Simulation summary

Ag2ZnSnS4 (I-42m) was studied in r²SCAN, where its bulk elastic modulus equals 62 GPa.

Within r²SCAN, Sc$_{4}$LiO$_{5}$ (I4/m, #87) is found to have a bulk elastic modulus of 176 GPa.

Within r²SCAN, AgBa$_{2}$O$_{3}$ (Immm, #71) is found to have a bulk elastic modulus of 84 GPa.

In the lab, V2AlC (P63/mmc) shows a bulk modulus of 201 GPa (powder, synchrotron X-ray diffraction in diamond-anvil cell). 211 MAX phase vanadium aluminum carbide was studied in r²SCAN, where its bulk elastic modulus equals 186 GPa.